{"formula": "Pt₄CuAl₃", "sg": "P2/m, #10", "xc": "r2SCAN", "theoretical VBM–CBM gap [eV]": 0.00}
{"formula": "AlPSiS", "sg": "P3m1, #156", "xc": "rSCAN", "theoretical VBM–CBM gap [eV]": 1.42}
{"formula": "TiCu2Al", "sg": "Fm-3m", "case": "+1.6% biaxial strain in the (001) plane", "xc": "optB88-vdW", "theoretical VBM–CBM gap [eV]": 0.00}
{"formula": "RbMgSb", "sg": "P4/nmm", "xc": "HISS", "theoretical VBM–CBM gap [eV]": 1.86}
{"formula": "Bi(SO₄)F", "sg": "Pnma, #62", "xc": "HSE06", "theoretical VBM–CBM gap [eV]": 5.71}
{"formula": "rucklidgeite (PbBi2Te4)", "sg": "R-3m", "xc": "HSE06 with spin-orbit coupling", "theoretical VBM–CBM gap [eV]": 0.16, "measured": "band gap = 0.23 eV (an indirect gap, at 17 K, by angle-resolved photoemission, on a single crystal)"}
{"formula": "CoFe₂(AsO₄)₂(OH)₂·4H₂O", "sg": "P2₁/c, #14", "xc": "HSE06", "theoretical VBM–CBM gap [eV]": 3.00}
{"formula": "Cs2InGaH4", "sg": "Amm2", "xc": "HSE06", "theoretical VBM–CBM gap [eV]": 1.48}
{"formula": "Sr₅Ga₂", "sg": "C2/c, #15", "case": "(001)-oriented surface, slab thickness = 4.0 Å", "xc": "PBEsol", "theoretical VBM–CBM gap [eV]": 0.00}
{"formula": "C₉H₁₄N₂O₆", "sg": "P2₁, #4", "xc": "HSE06", "theoretical VBM–CBM gap [eV]": 5.75}
{"formula": "Ca2MgAsSb", "sg": "Cmc21", "xc": "TASK", "theoretical VBM–CBM gap [eV]": 2.03}
{"formula": "Bi", "sg": "P6₃/mmc, #194", "xc": "PBEsol+D3", "theoretical VBM–CBM gap [eV]": 0.00, "measured": "Bi (phase not stated): band gap = 0.8 eV (monolayer, planar honeycomb bonded to SiC(0001), topologically nontrivial gap)"}
{"formula": "La4Pd2Zn2BC", "sg": "I4/mmm", "case": "-2.4% uniaxial strain along [100]", "xc": "optB88-vdW", "theoretical VBM–CBM gap [eV]": 0.00}
{"formula": "AgBiMnCl₆", "sg": "P3̄1c, #163", "xc": "HSE06", "theoretical VBM–CBM gap [eV]": 4.03}
{"formula": "TlInCl₆", "sg": "C2, #5", "xc": "HSE06+D3", "theoretical VBM–CBM gap [eV]": 3.78}
{"formula": "Nd₂Mo₄O₁₅", "sg": "P1̄, #2", "xc": "HSE06", "remark": "4f levels left out", "theoretical VBM–CBM gap [eV]": 4.52}
{"formula": "Mo2Se3Te", "sg": "P3m1", "xc": "r²SCAN+rVV10", "theoretical VBM–CBM gap [eV]": 0.75, "measured": "Mo2Se3Te (alloy, P63/mmc): optical gap = 1.42 eV (1 layer, photoluminescence peak)"}
{"formula": "Zr4PdGe", "sg": "P4/mcc", "xc": "r2SCAN", "theoretical VBM–CBM gap [eV]": 0.00}
{"formula": "PbCd₄Te₅", "sg": "R3m, #160", "xc": "evGW@r²SCAN", "theoretical VBM–CBM gap [eV]": 1.63}
{"formula": "Ca₂GaSnN", "sg": "P2₁/m, #11", "xc": "HSE06", "theoretical VBM–CBM gap [eV]": 0.00}
{"formula": "SrCuRuO5", "sg": "C2/c", "xc": "r2SCAN", "theoretical VBM–CBM gap [eV]": 0.00}
{"formula": "La₅Fe₂Nb₂Si₂N₇", "sg": "I4/mmm, #139", "xc": "r2SCAN", "theoretical VBM–CBM gap [eV]": 0.00}
{"formula": "double perovskite Ba₂ErNbO₆", "xc": "r²SCAN0", "remark": "4f levels left out", "theoretical VBM–CBM gap [eV]": 5.67}
{"formula": "PtRuO₄", "sg": "I4₁md, #109", "xc": "HSE06", "theoretical VBM–CBM gap [eV]": 1.48}